orthorhombic Ba1 Ga4 O7 (Pmn21), tin-on-gallium substitution, Wyckoff site 4b, x = 0.12, y = 0.68, z = 0.5, growth conditions minimizing the defect formation energy / r2SCAN with HSE06 band edges / midgap formation energy: 0.11 eV
full-Heusler TiRu2Ge / MS2 / calculated band-gap energy: 0.20 eV
tetragonal Nb3 Ta5 (P4/mmm) / r²SCAN / unscreened plasma frequency: 8.04 eV / Fermi velocity v_F (rms): 5.88 ×10⁵ m/s / interconnect figure of merit ρλ: 4.71 ×10⁻¹⁶ Ω m² / plasma frequency along the direction where it is lowest: 7.50 eV / largest principal plasma frequency: 8.30 eV / figure of merit ρλ along the optimal transport axis: 4.32 ×10⁻¹⁶ Ω m²
monoclinic F2 In1 (C2/c), n-type conduction / r2SCAN with spin–orbit coupling / S (300 K, doping 1e+18 cm⁻³): -413 μV K⁻¹ / S (300 K, doping 1e+19 cm⁻³): -222 μV K⁻¹ / S (300 K, doping 1e+20 cm⁻³): -73 μV K⁻¹
orthorhombic As1 F1 O1 (Pna21) / r2SCAN+rVV10 shifted to the HSE06 gap / threshold energy for direct absorption of 1 per micrometer: 5.74 eV / calculated optical absorption onset relative to E_g: 0.31 eV / threshold energy for direct absorption of 10 per micrometer: 5.89 eV / direct-transition absorption coefficient α(589 nm): 0.00 per μm / ideal solar cell efficiency for a 0.5 μm thick absorber with direct absorption only: 0.0 %
trirutile copper(II) tantalate, O 1s, reference: IrO2, in space group 136 / r²SCAN / electron binding energy with the valence band edge E_v taken as zero: 528.90 eV / shift in binding energy: -1.10 eV / initial-state term of the binding energy shift ΔE_B: -2.27 eV / final-state contribution to the CLS: 1.16 eV
Cr0.5Ni0.5Si (P213), random solid solution / r²SCAN / average magnitude of the local Ni spin moment (atomic spheres): 0.06 μ_B / average magnitude of the local Cr spin moment (atomic spheres): 0.95 μ_B
orthorhombic Ir1 Mn3 (Pmmn) / r²SCAN / number of 3d electrons per manganese atom in filled states: 5.6 / occupied Mn 3d band center relative to the Fermi level: -3.25 eV / number of 5d electrons per iridium atom in filled states: 8.2 / occupied Ir 5d band center relative to the Fermi level: -3.14 eV
NaDySe2 (R-3m), (10-14) surface, ending in NaDySe2 over NaDySe2, from the bulk band edges / r2SCAN+rVV10 (remark: 4f levels left out) / surface ionization potential: 5.27 eV
hexagonal Al1 Cu1 Hf1 (P-6m2) / GGA-PBEsol / bulk modulus B: 133 GPa
orthorhombic Au2 Sc7 Te2 (Imm2) / r²SCAN / bulk modulus B: 79 GPa
cubic potassium hexahydridosilicate (Fm-3m) / r²SCAN / electron band mass: 0.45 m₀
trigonal Ag1 P2 Sc1 Se6 (P-31c), phosphorus vacancy, optimal growth conditions for forming the defect / r2SCAN+rVV10 with HSE06 band edges / midgap formation energy: 1.92 eV
tetragonal P2 Pt1 Y1 (I-4m2) / SevenNet-0 (machine-learned potential) / frequency of the lowest Γ-point optical mode (negative values denote imaginary frequencies): 65.48 cm-1
Bi2MoO6 (Pca21), holes / HSE06 with spin–orbit coupling / S (600 K, doping 1e+18 cm⁻³): 755 μV K⁻¹ / S (600 K, doping 1e+19 cm⁻³): 557 μV K⁻¹ / S (600 K, doping 1e+20 cm⁻³): 359 μV K⁻¹ / S (600 K, doping 1e+21 cm⁻³): 169 μV K⁻¹
trigonal Ca4 In2 Mg3 (P-3m1) / r²SCAN / unscreened plasma frequency: 3.32 eV / Fermi velocity v_F (rms): 4.54 ×10⁵ m/s / interconnect figure of merit ρλ: 21.5 ×10⁻¹⁶ Ω m² / plasma frequency along the direction where it is lowest: 3.07 eV / largest principal plasma frequency: 3.79 eV / figure of merit ρλ along the optimal transport axis: 16.6 ×10⁻¹⁶ Ω m²
La2O3 (R-3c) / PET-OMAD-S (machine-learned potential) / mean atomic volume: 18.0 Å^3/atom [measured: La2O3 (Ia-3): volume 18.62 Å³/atom (diffraction)]
tetragonal As2 Co1 Ru1 Sr1 (I-4m2) / r²SCAN / V_zz(As): 2.51 ×10²¹ V/m² / electric field gradient asymmetry η at the arsenic nucleus: 0.29 / absolute value of the nuclear quadrupole coupling constant of arsenic: 18.8 MHz / highest nuclear quadrupole resonance frequency of arsenic: 9.55 MHz
orthorhombic Fe2 La2 S5 (Cmc21) / r²SCAN / occupied S 3p band center relative to the valence band maximum: -3.24 eV
LaLuSi2Se6 (R3) / DD-RSH-CAM with spin-orbit coupling / offset of the lowest direct gap above the band gap calculated with DD-RSH-CAM: 0.00 eV
monoclinic Cu1 Mn5 O16 P4 (P21) / r2SCAN+U / calculated band-gap energy: 0.38 eV
orthorhombic P2O5 (100) with a cubic Rb2TeCl6 (110) overlayer / r2SCAN+rVV10 with HSE06 band edges / valence band offset (film relative to the substrate): 3.86 eV / conduction band offset (film relative to the substrate): -0.68 eV
fcc Rh (100)/orthorhombic InS (100) stack, coincidence cell 3 / r2SCAN+rVV10 (remark: this method failed a lab check: work of separation) / work of separation (WoS): 2.75 J m⁻²
orthorhombic Au1 Np1 Sr1 Te3 (Cmcm) / r2SCAN+rVV10 / mean Bader charge on strontium atoms: 1.50 e / mean Bader charge on gold atoms: -0.45 e / mean Bader charge on neptunium atoms: 1.65 e / mean Bader charge on tellurium atoms: -0.90 e